HfMoN (space group P3m1, No. 156) was studied in PBE, where its average volume per atom equals 13.9 Å^3/atom.
TiSiN (space group I41md, No. 109) was studied in PET-OMat-S (machine-learned potential), where its average volume per atom equals 11.4 Å^3/atom.
Ag2Mn3F12 (space group P-4m2, No. 115) was studied in PBE, where its average volume per atom equals 14.6 Å^3/atom.
As measured, UAsSe (P4/nmm) has a volume of 22.11 Å³/atom (diffraction). UAsSe (space group P4/nmm) was studied in r²SCAN+rVV10, where its average volume per atom equals 22.8 Å^3/atom.
In the lab, TlReO4 (P21/c) shows a volume of 18.22 Å³/atom (diffraction). Within r2SCAN, TlReO4 (space group P213, No. 198) (spin polarization neglected) is found to have an average volume per atom of 19.0 Å^3/atom.
Within r2SCAN, Lu2Co3Be14 (space group R-3m, No. 166) is found to have an average volume per atom of 10.2 Å^3/atom.
Experiment gives ZnO (P63mc) a volume of 11.90 Å³/atom (298 K, diffraction). Within PBE, wurtzite ZnO (space group P63mc) is found to have an average volume per atom of 12.5 Å^3/atom.
cubic BaOsO3 was studied in r2SCAN, where its average volume per atom equals 13.1 Å^3/atom.
When TiO2 (I41/amd) is measured, the volume is 11.37 Å³/atom (298 K, diffraction). anatase TiO2 (space group I41/amd, No. 141) was studied in PBEsol, where its average volume per atom equals 11.3 Å^3/atom.
Within r2SCAN, TlCu5Se3 (space group P21/m) is found to have an average volume per atom of 19.1 Å^3/atom.
Experiment gives Cs2AgSbCl6 (Fm-3m) at ambient pressure a volume of 30.32 Å³/atom (213 K, diffraction). Within PBEsol, Cs2AgSbCl6 double perovskite (at p = 6 GPa) is found to have an average volume per atom of 25.8 Å^3/atom.
Within PBE, NiCuAl (space group P3m1, No. 156) is found to have an average volume per atom of 12.5 Å^3/atom.
TiH3 (space group Fm-3m, No. 225) was studied in r2SCAN, where its average volume per atom equals 5.6 Å^3/atom.
UTi2TeO10 (space group C2/c, No. 15) was studied in r2SCAN, where its average volume per atom equals 12.6 Å^3/atom.
Within PBE, Ba2EuMg3Cu3 (space group Amm2, No. 38) is found to have an average volume per atom of 27.3 Å^3/atom.
Within PET-OMAD-S (machine-learned potential), WMo2 (space group Cmmm) is found to have an average volume per atom of 15.5 Å^3/atom.
Within r2SCAN, HfIr (space group I-43m) is found to have an average volume per atom of 17.6 Å^3/atom.
Within PBEsol, InAl2PAs2 (space group P3m1, No. 156) is found to have an average volume per atom of 23.7 Å^3/atom.
Te3O5F2 (space group P21) was studied in r²SCAN+rVV10, where its average volume per atom equals 14.4 Å^3/atom.
Within r2SCAN, AgTeAt (space group P41, No. 76) is found to have an average volume per atom of 36.4 Å^3/atom.
K2ZnH4 (space group F-43m, No. 216) was studied in r²SCAN+rVV10, where its average volume per atom equals 15.2 Å^3/atom.
Within r2SCAN, Ba2Si (space group Pnma, No. 62) is found to have an average volume per atom of 38.6 Å^3/atom.
In the lab, Mg (P63/mmc) at ambient pressure shows a volume of 23.79 Å³/atom (diffraction). Within RPBE, hcp Mg (space group P63/mmc) (at 8 GPa) is found to have an average volume per atom of 20.0 Å^3/atom.
Sc2Ni3Si (space group P63/mmc) was studied in r2SCAN, where its average volume per atom equals 13.6 Å^3/atom.
In the lab, unstrained Ca3NSb (Pm-3m) shows a volume of 22.87 Å³/atom (diffraction). Ca3NSb (space group Pm-3m, No. 221) (-1.6% uniaxial deformation along [001]) was studied in PBEsol, where its average volume per atom equals 21.9 Å^3/atom.
In experiments on InGaO3 (P63/mmc), the volume is 11.42 Å³/atom (diffraction). hexagonal InGaO3 (space group P63/mmc) was studied in PET-MAD-S 1.6+D3(BJ) (machine-learned potential), where its average volume per atom equals 11.4 Å^3/atom.
Within r2SCAN, YHf2N2 (space group P-3m1, No. 164) is found to have an average volume per atom of 15.2 Å^3/atom.
As measured, AlO(OH) (Pnma) has a volume of 7.38 Å³/atom (diffraction). AlO(OH) (space group P21, No. 4) was studied in r²SCAN+rVV10, where its average volume per atom equals 8.8 Å^3/atom.
Within PBE, Pt3Se2I2 (space group R3m) is found to have an average volume per atom of 44.2 Å^3/atom.
Within r2SCAN, ScRuSb (space group Pnma, No. 62) is found to have an average volume per atom of 19.1 Å^3/atom.
Within r2SCAN, Li4NiNCl2 (space group Immm, No. 71) is found to have an average volume per atom of 15.5 Å^3/atom.
Cs2PdCl6 (space group Fm-3m, No. 225) was studied in r²SCAN+rVV10, where its average volume per atom equals 28.8 Å^3/atom.